crystal, symmetry, case, experiment, functional, remark, formation energy from the elements [eV atom⁻¹]
trigonal lithium lanthanum iridium hydride Li2LaIrH8, No. 147, -, -, r²SCAN, -, -0.58
orthorhombic calcium diantimonide, No. 63, -, -, DFT-LDA, -, -0.70
monoclinic Cd2SbAsS4Br2, No. 8, -, -, DFT-LDA, -, -0.62
Y2PdPt, Pmn21, -, -, r²SCAN, -, -1.15
tetragonal tungsten trioxide, No. 113, -, WO3 (P21/c): formation enthalpy -842.9 kJ/mol, r²SCAN, -, -2.30
tetragonal calcium yttrium selenide Ca4YSe5, No. 87, -, -, r2SCAN+rVV10, -, -2.27
orthorhombic intermetallic VRuRhPt, No. 47, -, -, r²SCAN, -, -0.41
monoclinic intermetallic Ta5Nb5Ru2, No. 10, "m/n superlattice, m = 1, n = 1", -, SCAN, doubtful: it includes the strain energy of another functional's geometry, -0.21
monoclinic yttrium silver silicide Y2AgSi2, No. 12, -, -, r²SCAN, -, -0.70
cubic intermetallic MgScIrPb, No. 216, -, -, GGA-PBEsol, -, -0.31
orthorhombic strontium lutetium copper selenide SrLuCuSe3, No. 63, -, -, OFR2, doubtful: it includes the strain energy of another functional's geometry, -1.63
monoclinic tungsten oxide W10O29, No. 10, -, formation enthalpy -16200 kJ/mol for W20O58 (monoclinic), revPBE, -, -2.03
BeBr2, Ibam, -, "formation enthalpy -355.7 kJ/mol (powder, 298.15 K, evaluated thermochemical table)", BEEF-vdW, -, -1.03